Calculated properties

Within r2SCAN, harmonic, Sr3Nb2O7 (I4/mmm) is found to have a lowest optical phonon at Γ (negative if imaginary) by r2SCAN of 77 cm⁻¹, a highest phonon at Γ without the LO shift by r2SCAN of 621 cm⁻¹, a lowest phonon among the waves that double the cell (negative if imaginary) by r2SCAN of -57 cm⁻¹, a most imaginary phonon (negative, or 0 if there is none) by r2SCAN of -57 cm⁻¹ and a top of the phonon spectrum by r2SCAN of 750 cm⁻¹.

disodium peroxide (Na2O2) (P-62m) was studied in r2SCAN, harmonic, where its lowest optical phonon at Γ (negative if imaginary) by r2SCAN equals 163 cm⁻¹, its highest phonon at Γ without the LO shift by r2SCAN equals 861 cm⁻¹, its lowest phonon among the waves that double the cell (negative if imaginary) by r2SCAN equals 103 cm⁻¹, its most imaginary phonon (negative, or 0 if there is none) by r2SCAN equals 0 cm⁻¹, its top of the phonon spectrum by r2SCAN equals 863 cm⁻¹ and its mean phonon frequency by r2SCAN equals 290 cm⁻¹. When it is measured, the highest zone-centre phonon is 794 cm⁻¹ (powder, Raman).